Calculated properties

With r2SCAN+U, we obtain for MnNbSbO6 [P4_2nm] a ρ_calc of 5.70 g/cc.

With r2SCAN+rVV10, we obtain for CsHBrCl [Ima2] a magnetic moment per atom of 0.0 Bohr magnetons per atom.

Calculations on Ti2TcCoB2 [P2_1/m] with PBEsol yield a magnetic moment per atom of 0.0 Bohr magnetons per atom.

With PW91, we obtain for Ru3RhCo2Al6 [Cm] (remark: doubtful) a N(E) within ~0.4 eV of EF of 0.457 states/eV per atom.

Calculations on beta-BiI [C2/m] with r2SCAN+D4 yield a ρ_calc of 6.73 g/cc and a ΔE vs. competing phases of 10 meV/atom.

Calculations on IrSbAs [P2_1/c] with r2SCAN, of the electrons alone, at long wavelengths yield a refractive index of 4.356 and a linear birefringence of 0.358.

Calculations on LaScO3 (lanthanum scandate) [P-6m2] with PET-OMAD-S (machine-learned potential) yield a single-crystal elastic constant C44 of 27.41 GPa, a Voigt-Reuss-Hill Poisson ratio ν_VRH of 0.364, an aggregate compressional wave velocity VP of 6.500 km s⁻¹, a polycrystalline transverse sound velocity of 3.010 km s⁻¹ and a Debye characteristic temperature from elastic data of 380.7 K.

As measured, CdSe (P63mc) has a Poisson's ratio of 0.37, a longitudinal speed of sound of 3.63 km/s, a transverse speed of sound of 1.622 km/s (polycrystal, 295 K, ultrasonic pulse-echo) and a Debye temperature of 181 K. Calculations on zinc-blende CdSe [F-43m] with PET-OMAD-S (machine-learned potential) yield a Voigt-Reuss-Hill Poisson ratio ν_VRH of 0.369, an aggregate compressional wave velocity VP of 3.539 km s⁻¹, a polycrystalline transverse sound velocity of 1.611 km s⁻¹ and a Debye characteristic temperature from elastic data of 177.7 K.

Calculations on LuZrO3Cl [P4/nmm] with r2SCAN+rVV10 (remark: without LO-TO splitting) yield a highest phonon wavenumber at q = 0 (without LO–TO splitting) of 677 cm⁻¹.

With PBEsol, we obtain for ordered GaP0.25As0.25Sb0.5 [I-42m] a K0 of 61 GPa.

Calculations on CsGaTeSe [Immm] with HSE06 yield a calculated band gap of 2.0 eV.

With HSEsol, we obtain for Rb2BiCuCl6 [Fm-3m] a calculated smallest valence-to-conduction band separation at the same k-point of 3.27 eV, a ρ_calc of 3.97 g/cc and a ΔE vs. competing phases of 32 meV/atom.

With PBEsol, we obtain for HfSnS4 [I-4] an electron band mass of 0.61 mₑ.

With PET-OMat-S (machine-learned potential), we obtain for InAl2PAs2 [I-4m2] (-0.75% isotropic strain within the (001) plane) a strain-induced change in total energy of 0.837 meV/atom and a mean in-plane stress σ∥ (positive = tensile) of -0.741 GPa.

With vdW-DF, we obtain for CaPd2As2 [I4/mmm] (on the lattice of CaFe2As2) a N(E) within ~0.2 eV of EF of 0.511 states/eV per atom.

With r2SCAN, harmonic, we obtain for Li9BN4 [P2/m] a r2SCAN wavenumber of the lowest Γ-point optical phonon (negative when imaginary) of 125 cm⁻¹, a r2SCAN maximum zone-center phonon frequency without the nonanalytic correction of 1693 cm⁻¹, a min. cell-doubling phonon freq. (r2SCAN, imaginary as negative) of -76 cm⁻¹, a most negative vibrational frequency with the r2SCAN meta-GGA (0 if all frequencies are real) of -76 cm⁻¹ and a max. phonon freq. (r2SCAN) of 1737 cm⁻¹.

Calculations on mercury in a 400 nm thick film of Ga17In19N36 with a doping level of 1×10^18 cm^-3 with VASP (PBE+U) yield a trap energy ET − EV of 0.7093 eV and a log10 SRH carrier lifetime of -8.95 s.

With r2SCAN+U, we obtain for MnBO3 [R-3] a ΔE vs. competing phases of 14 meV/atom.

With PBEsol, we obtain for HfSiS4 [I4_1/amd] a cell volume per atom of 20 Å³/atom.

With r2SCAN+D4 with independent particles and r2SCAN+D4's gap, at 589 nm, we obtain for ScOBr [Pmmn] (gap: own, wavelength: 589, thickness: 500) a refractive index n at 589 nm (below the direct band gap) of 2.08 and a refractive-index anisotropy Δn at 589 nm (when below the direct energy gap) of 0.235.

Measurements on Zr0.5Nb0.5C (alloy, Fm-3m) find a Young's modulus of 451 GPa (before irradiation). Calculations on ZrNbC2 [P4/mmm] with PET-OMAD-S (machine-learned potential) yield a Hill shear modulus of 154.3 GPa, a VRH Young's modulus of 383.4 GPa, a frequency of the highest optical mode at Γ in the computed cell of 608.9 cm⁻¹, an energy of mixing ΔE_mix (reference states: ZrC and NbC, both in space group Fm-3m) of -27.92 meV/atom, a Voigt-Reuss-Hill Poisson ratio ν_VRH of 0.242 and an aggregate compressional wave velocity VP of 7.870 km s⁻¹.

As measured, GaP (F-43m) has a density of 4.13 g/cm³ (theoretical density) and a cohesive energy of 3.7 eV per atom. Calculations on wurtzite gallium phosphide with r2SCAN yield a ρ_calc of 4.13 g/cc, a ΔE vs. competing phases of 10 meV/atom and a cohesive energy of 3.63 eV atom⁻¹.

Calculations on CsKPt2Te4 [Cm] with r2SCAN+rVV10 yield a ρ_calc of 6.94 g/cc, a ΔE vs. competing phases of 76 meV/atom and a cohesive energy of 3.68 eV atom⁻¹.

Calculations on NaLiI2 [Pmn21] with r2SCAN yield a magnetic moment per atom of 0.0 Bohr magnetons per atom.

With r2SCAN+rVV10, we obtain for RuPt [P-6m2] (remark: doubtful: it includes the strain energy of another functional's geometry) an enthalpy of formation of 0.1 eV atom⁻¹.

With PBEsol, we obtain for Ruddlesden-Popper Ba2SnO4 [I4/mmm] (at 1.5 GPa) a hole effective mass (harmonic mean over directions) of 1.620 mₑ.

Calculations on Sr2NiReO6 [I4/m] with r2SCAN yield an enthalpy of formation of -2.3 eV atom⁻¹.

In experiments on CoAl (Pm-3m), a = 2.88 Å (β, B2, CsCl type, phase in Co-Al-W alloys) and the density is 6.14 g/cm³ (B2, from lattice parameters). Calculations on CsCl-type cobalt aluminide with PBEsol yield a unit cell dimension a of 2.822 Å, a ρ_calc of 6.345 g/cc and a mean nearest-neighbour distance of 2.444 Å.

With PBEsol with the coupling to phonons, we obtain for ZrBH [R-3m] an electronic specific heat coefficient γ of 0.96 mJ/(mol K²).

With PBE, we obtain for YSc2O4 [Cmcm] a cell volume per atom of 12 Å³/atom.

Calculations on BeWO4 (beryllium tungstate) [F-43m] with r2SCAN yield a Hill shear modulus of 29.93 GPa, a VRH Young's modulus of 80.65 GPa, a Voigt-Reuss-Hill Poisson ratio ν_VRH of 0.347, an aggregate compressional wave velocity VP of 6.000 km s⁻¹ and a polycrystalline transverse sound velocity of 2.904 km s⁻¹.

With HSE06, we obtain for Hg2Ge2O5 [C2] a calculated smallest valence-to-conduction band separation at the same k-point of 4.29 eV, a ρ_calc of 6.04 g/cc and a ΔE vs. competing phases of 17 meV/atom.